Measured properties

compound & method & unit cell volume [Å³] \\
\hline
HoS (cubic, Fm-3m, Z = 4) & experiment & 162.5 \\
ZnHgC4S4N4 (I-4, 28 atoms per cell, 293 K, diffraction) & experiment & 546.4 \\
CeCr2Al20 (CeCr2Al20 type, Fd-3m, 184 atoms per cell) & experiment & 3011 \\
Nb3Os (A15, Pm-3n, Z = 2) & experiment & 135.1 \\
Zn3TeO6 (C2/c, Z = 12, 293 K, diffraction) & experiment & 1359 \\
PuS (Fm-3m, Z = 4, diffraction) & experiment & 170.1 \\
CrSi2 (P6222, Z = 3, single crystal, grown from tin flux, composition CrSi1.96) & experiment & 108.2 \\
Zr (ω, P6/mmm, 3 atoms per cell, 298 K, metastable, retained after high pressure) & experiment & 68.28 \\